First-principles data

Compound & Symmetry & Functional & V/N [Å³ per atom] & expt. \\
\hline
Zr$_{3}$NiPtAuZn$_{3}$ & P-6, hexagonal & r2SCAN & 17 & - \\
SrPdSi & P63/mmc & HSE06 & 24 & - \\
CdZnSnO$_{4}$ & Pmma, orthorhombic & r2SCAN & 13 & - \\
TaC & P6$_{3}$/mmc, hexagonal & PBEsol & 11 & TaC (Fm-3m): volume = 11.04 Å³/atom (diffraction) \\
Li2SiTeO6 & R3 & r2SCAN+rVV10 & 10 & - \\
Hf$_{2}$TiAlC & P4/mmm, tetragonal & r2SCAN & 17 & - \\
BaGe$_{2}$O$_{5}$ & Cmce, orthorhombic & r2SCAN & 12 & - \\
BeOsSi & I4mm, tetragonal & TM & 11 & - \\